IrY₂Si (P2₁/m)
functional: r²SCAN
C44: 33.5 GPa
C55: 30.1 GPa
C66: 44.9 GPa
C15: 8.0 GPa
C25: -8.4 GPa
C35: -7.7 GPa

TiTe₂ (0001) [P3̄m1]/Sc₂O₃ (110) [Ia3̄] interface
functional: r2SCAN+rVV10 with HSE06 band edges
remark: this method failed a lab check: a barrier's change between two metals on one substrate
n-type Schottky barrier: 3.80 eV
p-type Schottky barrier: 1.88 eV

Sr2CaSnSe4 (P2/m), at 600 K
functional: r2SCAN+rVV10
upper cut-off frequency enclosing 50% of the integrated spectral thermal conductivity κ(ω) for 100 nm grains: 56 cm⁻¹
upper cut-off frequency enclosing 90% of the integrated spectral thermal conductivity κ(ω) for 100 nm grains: 128 cm⁻¹

GaPt₄Mn₃ (I4/mmm)
functional: r²SCAN
bulk elastic modulus: 185 GPa

Na2PaBr6 (P42/mnm)
functional: r2SCAN+rVV10
formation energy from the elements: -1.7 eV/atom

TiHfCa₃O₇ (I4mm)
functional: evGW0@r2SCAN
calculated lowest direct bandgap: 4.483 eV

Bi2OS2 (P4/nmm), O vacancy
functional: DD-RSH-CAM
remark: further charges may be stable
(2+/1+) level relative to the valence band maximum: 1.17 eV
(2+/1+) level's depth below the conduction band minimum: 0.00 eV
(1+/0) level relative to the valence band maximum: 1.17 eV
(1+/0) level's depth below the conduction band minimum: 0.00 eV

Zn₂Cu₂Ca (I4/mmm)
functional: r²SCAN
calculated energy band gap: 0.0 eV

LaSr₂Si (P2₁/c)
functional: r²SCAN
maximum local magnetic moment: 0.08 μB
μ_0M_s: 0.02 T
magnitude of the spin polarization at the Fermi level: 20 %

InSe₃ (P1)
functional: HSE06 + SOC
intrinsic thermopower at 900 K: -550 μV K⁻¹

Ni₂Ca₂Ge (C2/c)
functional: r²SCAN
3d-projected local density of states at the Fermi level per eV per calcium atom: 0.33
3d-projected local density of states at the Fermi level per eV per nickel atom: 0.52
4s-projected local density of states at the Fermi level per eV per germanium atom: 0.023
4p-projected local density of states at the Fermi level per eV per germanium atom: 0.65

NiSi2 (Fm-3m)
functional: r²SCAN
(1/ρ)(dρ/dT) at 300 K: 0.39 % per K
electrical resistivity at 77 K: 1.4 micro-ohm cm
lowest 8 nm nanowire resistivity among the three axes at 300 K: 23 micro-ohm cm
current-weighted carrier mean free path ℓ (300 K): 14 nm
Drude lifetime τD at T = 300 K: 15 fs
electronic thermal conductivity κe at 300 K estimated using the Wiedemann-Franz law: 63 W/m-K

Mg₅CuO₆ (C2/m), at 600 K
functional: r²SCAN
upper cut-off frequency enclosing 50% of the integrated spectral thermal conductivity κ(ω) for 100 nm grains: 135 cm⁻¹
upper cut-off frequency enclosing 90% of the integrated spectral thermal conductivity κ(ω) for 100 nm grains: 423 cm⁻¹

AcHF₄ (Cmcm)
functional: r²SCAN
me*: 0.59 m_0

ordered LiMg₀.₂₅Cd₀.₇₅ (P4̄m2)
functional: r²SCAN
average atomic basin volume of lithium from Bader analysis: 4.1 Å³
average atomic basin volume of magnesium from Bader analysis: 13.2 Å³
average atomic basin volume of cadmium from Bader analysis: 40.5 Å³

BiPO₄ (P2₁/m)
functional: r²SCAN
hole eff. mass (9° from c): 0.56 m_0
mh* along b: 0.80 m_0
hole effective mass at 9° from the a* axis: 2.9 m_0

Cr₃Ta₂B₄ (P2₁/c)
functional: r²SCAN
bulk elastic modulus: 308 GPa

a-Pb₀.₂₆Al₀.₁₇Bi₀.₁₂Te₀.₄₅O₁.₅₉
functional: r2SCAN+rVV10
remark: a learned potential made the glass
harmonic cV at 100 K: 0.162 J/(g K)
harmonic cV at 150 K: 0.215 J/(g K)
harmonic cV at 200 K: 0.255 J/(g K)
harmonic cV at 250 K: 0.285 J/(g K)
harmonic cV at 300 K: 0.307 J/(g K)
harmonic cV at 400 K: 0.335 J/(g K)

Ni₃MgB₂ (P6/mmm)
functional: r²SCAN
volume: 10 A^3/atom

Ti3Pd4Sb4 (Pm), 121Sb Mössbauer spectrum
functional: r²SCAN
site-averaged isomer shift δIS (rel. to InSb): 1.63 mm/s

V6PtGa (Amm2)
functional: r²SCAN
density of states at the Fermi level with spin-orbit coupling: 0.81 per eV per atom

CdCa₃O₄ (R3̄m)
functional: r²SCAN
direction-averaged hole mass mh (harmonic mean): 0.870 m_0

ZnHgSeI₂ (Cm)
functional: r²SCAN
modulus of rigidity (G): 9 GPa
E: 24 GPa

ZnPt₃Ca₂ (R3̄m)
functional: r²SCAN
Drude plasma frequency in the a direction: 3.6 eV
Drude plasma energy ħω_p in the c direction: 4.6 eV

V₄Mn₃LaO₁₂ (Im3̄)
functional: r2SCAN+U
bulk elastic modulus: 213 GPa

Mo₄K₃O₁₂ (Im3̄m)
functional: r²SCAN
energy width ΔE of the transparent range above the lowest plasmon resonance: 1.05 eV
energy width of the hyperbolic regime: 0.00 eV
C*: 51
L* colour parameter: 29
colour coordinate a*: 44
b* (yellowness/blueness): -26

Li₅SbO₅ (C2/m)
functional: MACE-MPA-0 (machine-learned potential)
volume: 10 A^3/atom
experimental value: volume 9.64 Å³/atom (diffraction)

Ca5NbO6 (C2/m)
functional: r²SCAN
mass density: 4.104 g/cm³
average nearest-neighbor distance ⟨dNN⟩: 2.304 angstrom
lattice parameter a: 5.781 angstrom
b-axis lattice constant: 10.01 angstrom
lattice constant c: 5.781 angstrom
angle between the a and c axes of the conventional cell: 109.5 degrees

Bi₂HoO₄Cl (P4/mmm), at 300 K
functional: r²SCAN
κL along a in a single 100 nm grain: 6.9 W/m-K
intragranular κ_lat along the b axis (grain size 100 nm): 6.9 W/m-K
c-axis κph within one 100 nm crystallite: 0.85 W/m-K

CrCaP₂O₇ (P1̄)
functional: r2SCAN+U
electron effective mass at 2° from the b axis: 12 m_0

ordered SrGe₀.₂₅Si₀.₇₅ (Pmm2)
functional: r²SCAN
C11: 94.4 GPa
C12: 26.0 GPa
C13: 21.0 GPa
C22: 90.2 GPa
C23: 28.4 GPa
C33: 77.9 GPa

SnHgAgCuS₄ (I4̄)
functional: LDA
volume: 22 A^3/atom